Crystal, Symmetry, Case, Functional, Remark, Result, experimental value
CoGaPt6, No. 123, -, r2SCAN + spin-orbit coupling, -, magnetocrystalline anisotropy coefficient 1.48 MJ/m³; magnetocrystalline anisotropy energy 1.1 meV per magnetic atom, -
Cr8Mn3S16Zn, No. 160, evaluated at temperature T = 300 K, DFT-r2SCAN, -, 50% quantile of the κL-weighted phonon frequency distribution 66 cm^-1; 90% quantile of the κL-weighted phonon frequency distribution 133 cm^-1, -
AlNaPo2, No. 140, -, DFT-r2SCAN, -, one-third of the trace of the high-frequency dielectric tensor 8.163; polarization-averaged long-wavelength refractive index 2.857, -
La2MnRh2, Immm, -, DFT-r2SCAN, -, ρλ product along the least favorable axis 24.4 ×10⁻¹⁶ Ω m², -
LiOs5Ta4(010) slab, No. 12, -, DFT-r2SCAN, -, vacuum work function 4.80 eV, -
KMnO4Rb, No. 62, -, r2SCAN+U shifted to the HSE06 gap, -, static index of refraction (electronic only) 1.86; ion-clamped dielectric constant 3.47; real part of the complex refractive index at 589 nm 2.02; static electronic birefringence 0.040; Δn(589 nm) 0.057; direct-transition absorption onset at α = 1 × 10⁴ cm⁻¹ 1.98 eV, -
Lu2O5Zr, No. 63, "F on the O site (F_O), Wyckoff position 8f (0, 0.05, 0.62)", r2SCAN with HSE06 band edges, -, (+1/0) charge transition level above the VBM 4.80 eV; (+1/0) charge transition level below the CBM 1.00 eV, -
CuGaSr2, No. 160, -, DFT-PBEsol, -, formation energy per atom -0.24 eV atom⁻¹, -
Mn2Sc6Zn, No. 71, -, DFT-r2SCAN, -, ⟨q_Bader⟩(Sc) 1.09 e; ⟨q_Bader⟩(Mn) -2.10 e; ⟨q_Bader⟩(Zn) -2.35 e, -
TlSr2PuBr8, P2/m, -, r2SCAN+rVV10, -, electron band mass 38.00 m₀, -
As2HfRa, No. 166, -, DFT-HSE06, -, computed Eg^SOC 0.00 eV, -
PrTe2Tl, No. 166, -, r2SCAN+rVV10 and r2SCAN, -, conduction-band Fröhlich electron–phonon coupling constant 1.56; e⁻ polaron binding energy 25 meV; conduction-band polaron mass 0.80 m₀; hole Fröhlich coupling constant 0.827; hole-polaron binding energy Eb 13 meV; m_pol (holes) 0.24 m₀, -
scheelite-type calcium molybdate, No. 88, "+1.6% biaxial strain in (100), no Poisson relaxation", DFT-HSE06, -, average nearest-neighbor distance 1.887 Å; distance from calcium to the closest atom in its first coordination shell 2.491 Å; maximum distance from Ca to its first-shell neighbors 2.530 Å, -
GdIn2O4, No. 11, -, DFT-r2SCAN, -, formation energy per atom -2.38 eV atom⁻¹, -
AgClSrTe, No. 129, -, DFT-PBEsol, -, total (electronic + ionic) dielectric constant 14.9, -
ZnCl2 (zinc chloride), -, "2D form, -0.75% in-plane biaxial strain", PET-OMAD-S (machine-learned potential), -, lowest zone-center optical phonon frequency (negative if imaginary) 121.6 cm^-1, -
"glassy germanium-arsenic-sulfur (20 at.% Ge, 49 at.% As and 31 at.% S)", -, -, r2SCAN with HSE06's shift, a learned potential made the glass, RI at 1550 nm 3.185, -
SrRuO3 (SRO), No. 11, -, DFT-r2SCAN, -, shear modulus 61.4 GPa; E-modulus 160 GPa; lateral contraction ratio ν 0.30; crystallographic density Dx 6.01 g/cc; bulk modulus B 131 GPa; universal anisotropy factor AU 1.2, "SrRuO3 (Pnma): shear modulus 60.1 GPa (sound velocities), Young's modulus 161 GPa (sound velocities), Poisson's ratio 0.343 (polycrystal, 97% dense, ultrasonic pulse-echo); SrRuO3 (orthorhombic perovskite, Pnma): bulk modulus 192 GPa (powder, 300 K, high-pressure XRD equation of state); SrRuO3 (orthorhombic, Pnma): density 6.484 g/cm³"
Li5Fe3Sn2O10, P-1, -, r2SCAN+U, -, shortest Fe–O distance 2.02 Å; shortest Sn–O distance 2.04 Å; shortest Li–O distance 2.05 Å, -
Sr2CeMnO6, P21/c, -, r2SCAN+U, -, electron effective mass along b 6.4 m₀; me* at 5° from a 15 m₀; electron effective mass at 5° from the normal to the ab plane 23 m₀, -
Ge2O8SnZr, No. 44, -, PET-MAD-S 1.6 (machine-learned potential), -, "lowest zone-center optical phonon frequency (negative if imaginary) 71.56 cm^-1; direction-averaged lattice contribution to the thermal conductivity at room temperature 8.654 W/m-K; isotopically pure lattice thermal conductivity κ_pure at room temperature, averaged over x, y and z 8.786 W/m-K", -
AgAuCaY, No. 216, -, DFT-r2SCAN, -, DOS(EF) (with SOC) 0.69 per eV per atom, -
Sb2ScY, No. 166, -, DFT-HSE06, -, computed band gap Eg 0.00 eV, -
Cs2MnTe2, No. 72, -, r2SCAN+rVV10, -, specific heat capacity at constant volume cV (T = 298 K) 0.212 J g⁻¹ K⁻¹, -
AtBr2K, No. 166, -, r2SCAN+rVV10, -, density of states effective mass for electrons 0.87 m₀; electron effective density of states (Nc) at room temperature 2e+19 cm⁻³; energy separation to the next conduction band 2.56 eV; effective mass of holes 2.6 m₀; mh* (DOS) 3.8 m₀; effective valence band density of states (300 K) 1.9e+20 cm⁻³, -
CdCuP4Si2, No. 82, -, DFT-HSE06, doubtful: it includes the strain energy of another functional's geometry, formation energy per atom -0.14 eV atom⁻¹, -
Cu4La5Zn, No. 123, -, DFT-r2SCAN, -, volume-specific absorption cross-section σ_abs/V of a small sphere in H₂O (400–700 nm) 22 μm²/μm³; volume-specific absorption cross-section σ_abs/V of a small sphere in H₂O (700–1350 nm) 7.1 μm²/μm³, -
VBrF2, C2/m, -, r2SCAN+U+rVV10, -, E_exfol 13.4 meV/Å^2, -
perovskite-type YRh3B, Pm-3m, -, DFT-r2SCAN, -, unscreened plasma energy of the conduction electrons 3.60 eV; lowest plasmon frequency 13.83 eV; total solar absorptance of an opaque surface 47 %; light transmittance τv of a 10 nm layer 15 %; absorptive part ε2 of the interband dielectric function averaged from 800 to 2500 nm 15, -
Li2O (lithium oxide), No. 62, "Re on the Li site (Re_Li) (3-fold site), 12.5% Re doping", DFT-r2SCAN, "doubtful: the moment doesn't fit the electron count, so bands are partly filled on this k-mesh", computed ε(lowest unoccupied) − ε(highest occupied) 0.000 eV, -
zincblende zinc polonide, -, neutral vacancy on the Zn sublattice (V_Zn), r2SCAN+rVV10, -, vacancy-induced change in total magnetic moment 0.00 Bohr magnetons, -
MoW4, No. 87, -, DFT-r2SCAN, -, interband ε2 at 3 eV 22; interband ε2 at 5 eV 23, -